{"compound": "Sc2Te3", "space_group": "P21/m", "system": "holes", "method": "HSE06 + spin-orbit coupling", "peak τ-scaled power factor σS²/τ at 300 K [×10¹⁰ W/(m K² s)]": 4.8, "peak τ-scaled power factor σS²/τ at 600 K [×10¹⁰ W/(m K² s)]": 12, "peak τ-scaled power factor σS²/τ at 900 K [×10¹⁰ W/(m K² s)]": 21}
{"compound": "CaMg₃Si₄O₁₂", "space_group": "C2, #5", "method": "DFT-HSE06", "average volume per atom [Å^3/atom]": 10.9}
{"compound": "HfZrSb", "space_group": "Pnma, #62", "method": "DFT-r2SCAN", "ħω_p [eV]": 2.85, "Fermi velocity vF (rms) [×10⁵ m/s]": 3.01, "figure of merit ρ0λ [×10⁻¹⁶ Ω m²]": 19.7, "minimum plasma frequency [eV]": 2.57, "maximum Drude plasma frequency [eV]": 3.25, "resistivity–mean free path product along the best axis [×10⁻¹⁶ Ω m²]": 15.4}
{"compound": "GaB₂P₂Sb", "space_group": "P3m1, #156", "method": "AK13", "remark": "doubtful", "relative permittivity εr (electronic contribution, averaged over directions)": 9.584, "zero-frequency electronic refractive index (directional average)": 3.096}
{"compound": "Y₃Ni₄Zn₂", "space_group": "Amm2, #38", "method": "DFT-r2SCAN", "volume-normalized absorption cross section of a small nanosphere in water (400–700 nm) [μm²/μm³]": 18, "volume-normalized absorption cross section of a small nanosphere in water (700–1350 nm) [μm²/μm³]": 4.9}
{"compound": "Pd₅Au₆Sn", "space_group": "Immm, #71", "method": "DFT-HSE06", "theoretical band-gap energy [eV]": 0.00}
{"compound": "InAsSe", "space_group": "C2/m, #12", "method": "r2SCAN+rVV10", "exfoliation energy normalised by in-plane area [meV Å⁻²]": 17.8, "exfoliation energy without dispersion correction [meV Å⁻²]": 3.82}
{"compound": "CuAuI2", "space_group": "P-4m2", "method": "N12", "average volume per atom [Å^3/atom]": 30.2}
{"compound": "ordered Mg₀.₆Zn₀.₄O", "space_group": "Cmcm, #63", "method": "DFT-r2SCAN", "crystallographic density Dx [g/cc]": 4.97, "ΔE vs. competing phases [meV/atom]": 37, "cohesive energy per atom [eV per atom]": 4.63}
{"compound": "Cu₂AuAsSe₄", "space_group": "I4̄2m, #121", "method": "DFT-HSE06", "theoretical band-gap energy [eV]": 0.00}
{"compound": "Sr2CuGaO3S", "space_group": "P4/nmm", "system": "at 300 K", "method": "DFT-r2SCAN", "κL along a in a single 100 nm grain [W/(m·K)]": 2.9, "lattice thermal conductivity κL of an individual 100 nm crystallite along the b axis [W/(m·K)]": 2.9, "single-grain lattice thermal conductivity κl (c axis, 100 nm grain) [W/(m·K)]": 0.97}
{"compound": "RbMnF₄", "space_group": "P2₁/c, #14", "method": "r2SCAN+U", "G [GPa]": 21.8, "Young's modulus [GPa]": 55.7, "Poisson's ratio": 0.28, "crystallographic density Dx [g/cc]": 3.90, "bulk modulus (K) [GPa]": 41.0, "universal anisotropy": 0.93, "lab value": "bulk modulus 49 GPa (powder, 295 K, energy-dispersive X-ray diffraction under pressure)"}
{"compound": "YZrGe", "space_group": "P4/nmm, #129", "method": "DFT-r2SCAN", "ε′(633 nm)": 8.9, "absorptive part ε2 of the complex permittivity for 633 nm light": 16}
{"compound": "ordered Ba₀.₅Sr₀.₅Cl₂", "space_group": "R3̄m, #166", "method": "r2SCAN+rVV10 shifted to the HSE06 gap", "photon energy at which the direct absorption coefficient reaches 1 μm⁻¹ [eV]": 7.11, "theoretical onset–gap separation (E_onset − E_gap) [eV]": 0.40, "photon energy at which the direct absorption coefficient reaches 10 μm⁻¹ [eV]": 7.41, "direct optical absorption coefficient α at λ = 589 nm [per μm]": 0.00, "ideal solar cell efficiency η (thickness L = 0.5 μm, direct absorption) [%]": 0.0}
{"compound": "CaSn₂Se₃", "space_group": "Immm, #71", "system": "+1.5% shear deformation between [001] and [010]", "method": "AM05", "theoretical smallest valence-to-conduction band gap at the same k-point [eV]": 0.650}
{"compound": "Ba₃Pd₂P₃", "space_group": "Cmcm, #63", "method": "r2SCAN+rVV10", "D(EF) [per eV per atom]": 0.27}